First-principles data

## alpha-WC
r²SCAN results
intrinsic resistivity at 300 K: 13 μΩ cm
experimental value: resistivity 20 μΩ cm (298 K)

## rock-salt HfC in Fm-3m
r²SCAN results
intrinsic resistivity at 300 K: 13 μΩ cm
experimental value: resistivity 37 μΩ cm (298 K)

## Ti<sub>2</sub>CGe MAX phase in P6<sub>3</sub>/mmc, at 6 GPa
PBEsol results
intrinsic resistivity at 300 K: 14 μΩ cm
experimental value: Ti2CGe (211 MAX phase, P63/mmc) at ambient pressure: resistivity 30 μΩ cm (300 K)

## bcc Mo, +3% shear strain between [001] and [110]
r²SCAN results
intrinsic resistivity at 300 K: 5 μΩ cm
experimental value: unstrained Mo (Im-3m): resistivity 5.2 μΩ cm (bulk)

## hcp Zn in P6<sub>3</sub>/mmc, +1.2% biaxial strain in the (0001) plane
r²SCAN results
intrinsic resistivity at 300 K: 6 μΩ cm
experimental value: unstrained Zn (P63/mmc): resistivity 5.99 μΩ cm (293 K)

## cubic TiNbMoRu in F-43m
r²SCAN results
intrinsic resistivity at 300 K: 17 μΩ cm

## rocksalt HfN, +1% uniaxial strain along [001]
PBEsol results
intrinsic resistivity at 300 K: 12 μΩ cm
experimental value: unstrained HfN (Fm-3m): resistivity 33 μΩ cm (295 K, handbook value)

## rocksalt LaSe
r²SCAN results
remark: doubtful
intrinsic resistivity at 300 K: 23 μΩ cm
experimental value: resistivity 50 μΩ cm (NaCl type)

## gamma-TiAl
PBEsol results
intrinsic resistivity at 300 K: 20 μΩ cm
experimental value: TiAl (phase not stated): resistivity 48.5 μΩ cm (fused sample)

## trigonal PtCuAl<sub>3</sub> in P3m1
PBEsol results
intrinsic resistivity at 300 K: 9 μΩ cm

## fluorite-type AuGa<sub>2</sub>, -1.2% uniaxial strain along [001]
PBEsol results
intrinsic resistivity at 300 K: 10 μΩ cm
experimental value: unstrained AuGa2 (Fm-3m): resistivity 13 μΩ cm (295 K, quoted from Jan et al.)

## cubic ZrAl<sub>3</sub> in Pm-3m, on the lattice of ZrIr3
r²SCAN results
intrinsic resistivity at 300 K: 7 μΩ cm
experimental value: unstrained ZrAl3 (I4/mmm): resistivity 17 μΩ cm (293 K)